Computed values

## Ge2LaMgPd [I-4m2]
r2SCAN results
optical reflectivity R at 450 nm: 48 %
optical reflectivity R at 550 nm: 47 %
optical reflectivity R at 633 nm: 45 %
optical reflectivity R at 650 nm: 45 %

## BiLaO3 [R-3]
r2SCAN results
stiffness coefficient c15: -7.9 GPa

## rhombohedral antimony telluride
optB86b-vdW results
volume per atom: 32.6 Å³/atom
experiment: volume 31.24 Å³/atom (diffraction)

## orthorhombic NiGe [Pnma]
r2SCAN+rVV10 results
compression modulus: 155 GPa

## AsBiO5Pb [C2/m]
r2SCAN results
effective mass of electrons: 0.47 m_0

## Ga4MgO7 [C2/c]
r2SCAN results
Fröhlich polaron constant α of conduction electrons: 2.25
electron polaron binding energy: 117 meV
conduction-band polaron mass: 0.51 m_0
α_h: 5.72
mean longitudinal optical phonon energy: 51 meV

## LaRb2ScSe4 [P2/m]
r2SCAN+rVV10 results
effective mass of electrons: 0.77 m_0

## BLiMgN2 [I-4m2]
HSE06 results
calculated direct band gap: 4.70 eV

## Pt2S6Sn [C2/m]
r2SCAN+rVV10 results
phonon free energy at 50 K: 44 meV/atom
phonon free energy at 100 K: 42 meV/atom
phonon free energy at 200 K: 29 meV/atom
phonon free energy at 298 K: 7 meV/atom
phonon free energy at 600 K: -102 meV/atom
phonon free energy at 1000 K: -305 meV/atom

## Br2F2O14Th2Y4Zr3 [P-3m1]
r2SCAN+rVV10 results
density ρ: 6.42 g/cc
cohesive energy (E_coh): 7.22 eV/atom

## Mg5P4Sr [P-3m1]
r2SCAN results
volume per atom: 21.2 Å³/atom

## claudetite II (arsenic trioxide)
r2SCAN+rVV10 results
effective mass of electrons: 1.00 m_0